DFT results

[r2SCAN] Zr2S (Pnnm): bulk elastic modulus = 136 GPa
[r2SCAN] Ca2InAlF8 (P2/m): formation energy per atom = -3.61 eV per atom
[r2SCAN+rVV10] K2TiTeS2 (Cmcm): hull distance = 0.0 meV per atom, cohesive energy = 4.04 eV per atom, mass per unit volume = 3.12 g/cm³, energy of formation including the spin-orbit interaction = -1.465 eV per atom
[HSE06] C7H7ClN2O3 (C2/c): computed direct band gap = 3.13 eV, computed SOC-corrected band gap = 3.10 eV
[r2SCAN] SrPtGa4 (Cmcm): zz component of the Sr electric-field-gradient tensor in its principal axis system = 3.99 ×10²¹ V/m², Sr-site field-gradient asymmetry parameter = 0.02, Sr quadrupolar coupling magnitude = 29.4 MHz, frequency of the uppermost Sr NQR line = 4.91 MHz
[revTPSS] TiCrIn5 (Cmmm): cell volume per atom = 20.6 A^3/atom
[PBEsol] YMgCo2 (Pmma): bulk elastic modulus = 81 GPa
[HSE06+SOC] Ba2ZnBiP (P21/m): thermopower S (undoped, T = 600 K) = 259 uV/K, thermopower S (undoped, T = 900 K) = 165 uV/K
[r2SCAN] In2GeS4 (Pnma), at 600 K: median velocity of phonons carrying heat along the best-conducting direction = 1.4 km/s, median lifetime of heat-carrying phonons along the direction of highest thermal conductivity = 3.5 ps
[r2SCAN+rVV10] Rb3NbBr6 (P21/c): zz component of the Nb electric-field-gradient tensor in its principal axis system = -12.9 ×10²¹ V/m², Nb-site field-gradient asymmetry parameter = 0.39, Nb quadrupolar coupling magnitude = 100 MHz, frequency of the uppermost Nb NQR line = 16.5 MHz
[LDA] AsNO (I212121): cell volume per atom = 14.6 A^3/atom
[HSE06] strontium zinc oxide (SrZnO2) (Cmcm): computed min. direct gap = 3.770 eV; vs lab value: SrZnO2 (Pnma): band gap = 3.95 eV (nanostructure, optical absorption edge)
[LDA] GeI3 (R-3), at 4 GPa: cell volume per atom = 31.6 A^3/atom
[r2SCAN] YVCo3 (Pmmn): maximum local magnetic moment = 1.81 Bohr magnetons, magnetisation μ0M = 0.00 T, magnitude of the spin polarisation P at the Fermi energy = 0.00 %, E(lowest non-FM order) − E(FM) = -4 meV per magnetic atom
[r2SCAN] Zr2CuB2 (Cmmm): mean Bader basin volume V_Bader of Zr = 13.3 Å^3, mean Bader basin volume V_Bader of Cu = 17.8 Å^3, mean Bader basin volume V_Bader of B = 10.8 Å^3
[r2SCAN] LaMgRhSi2 (I-4m2) (remark: metallic, and in good metals electrons carry most of the heat): electronic contribution to the thermal conductivity at 300 K (Wiedemann–Franz law) = 29 W m⁻¹ K⁻¹, Pugh ratio (K/G) = 1.73, longitudinal acoustic velocity = 5.82 km/s, transverse elastic wave velocity vt = 3.32 km/s, average sound velocity = 3.69 km/s, Debye temperature = 413 K, κph,min = 0.98 W m⁻¹ K⁻¹
[r2SCAN] barium magnesium pyrophosphate (BaMgP2O7) (P21/c): me* at 8° from the ab-plane normal = 0.47 m₀, electron mass 8° off the a-axis = 0.55 m₀, me*[010] = 0.56 m₀
[r2SCAN] InSb2O4Cl (P4/mmm): zz component of the In electric-field-gradient tensor in its principal axis system = -1.67 ×10²¹ V/m², In-site field-gradient asymmetry parameter = 0.00, In quadrupolar coupling magnitude = 31.1 MHz, frequency of the uppermost In NQR line = 5.18 MHz, zz component of the Sb electric-field-gradient tensor in its principal axis system = -20.4 ×10²¹ V/m², Sb-site field-gradient asymmetry parameter = 0.00
[LDA] Pt5S3Se5Te2 (P3m1) (remark: doubtful: it relaxed to a cell whose proportions differ from the given one's by over 8%): formation energy per atom = -0.42 eV per atom
[PBEsol] Rh2VSn (I4/mmm): formation energy per atom = -0.42 eV per atom
[r2SCAN] ThPt3 (Pm-3m): mass per unit volume = 18.10 g/cm³, E_hull (compound itself excluded from the hull) = 33 meV per atom, cohesive energy = 6.87 eV per atom, density of states at the Fermi level = 0.34 per eV per atom
[r2SCAN] CuZnS2 (P3m1): minimum plasma energy over polarizations = 2.75 eV, plasma frequency anisotropy ωp,mid/ωp,max along the principal axes = 1, solar absorption efficiency of a flat surface = 55 %, light transmittance τv of a layer of thickness 10 nm under daylight illumination = 91 %, plasmonic figure of merit −ε′/ε″ at 633 nm = 0.00, R(633 nm) = 11 %
[r2SCAN+rVV10 with HSE06 band edges] zinc telluride (ZnTe), Te self-interstitial (Te_i), in the growth that favours it most: defect formation energy at the valence band maximum (q = +2) = 2.52 eV, defect formation energy at the valence band maximum (q = +1) = 2.41 eV, defect formation energy at the valence band maximum (q = 0) = 2.76 eV, defect formation energy at the valence band maximum (q = -1) = 5.79 eV, defect formation energy at the valence band maximum (q = -2) = 8.27 eV
[MACE-MPA-0 (machine-learned potential)] Au4CuSn4 (I-42m): softest optical mode frequency at q = 0 (negative if unstable) = 28.17 1/cm
[r2SCAN] Mg3In4Sn (C2/m): real part of the dielectric function at 633 nm = -38, optical dielectric constant (imaginary part, 633 nm) = 22
[r2SCAN with HSE06 band edges] Ba4MgSi2N6 (Fddd), antisite Si on the Mg sublattice (Si_Mg) (remark: further charges may be stable): zero-phonon transition energy for hole capture by the q = +1 defect = 1.66 eV, relaxation energy for hole capture in charge state +1 = 1.27 eV, ⟨ħω⟩ (h⁺ capture, initial q = +1) = 41 meV, Huang–Rhys factor S (lower bound, hole capture, q = +1) = 31.2, crossing-point barrier for nonradiative multiphonon hole capture by the center in charge state +1 = 0.03 eV
[r2SCAN] YNiRu2Ga4 (R-3m): NN Ni–Ga separation = 2.47 Å, NN Ru–Ga separation = 2.54 Å, NN Y–Ga separation = 2.97 Å
[r2SCAN] Sr2GeAsN (P21/m), at 600 K: third-order force as a percentage of the second-order force for classical thermal displacements = 25, 4ph percentage of the scattering rate of heat-carrying modes = 18, coherences' conductivity κC as a percentage of total lattice thermal conductivity = 17
[r2SCAN] Sc2CoInC (P4/mmm): Sc 3d PDOS at EF (states/eV/Sc atom) = 0.57, Co 3d PDOS at EF (states/eV/Co atom) = 0.68, In 5s PDOS at EF (states/eV/In atom) = 0.020, In 5p PDOS at EF (states/eV/In atom) = 0.32, C 2p PDOS at EF (states/eV/C atom) = 0.15
[r2SCAN] ScIrGaAl4 (P4/mmm): cell volume per atom = 16.9 A^3/atom
[r2SCAN with HSE06 band edges] argyrodite Ag7PS6, vacant Ag site (Va_Ag), site 12b at 0.02 0.35 0.32: (0/-1) charge transition level above the VBM = 0.12 eV, (0/-1) charge transition level below the CBM = 1.85 eV
[r2SCAN] Ta2MoMn (Fm-3m): volume dependence of the magnetic moment, ∂ln m/∂ln V = 5.25, B = 224 GPa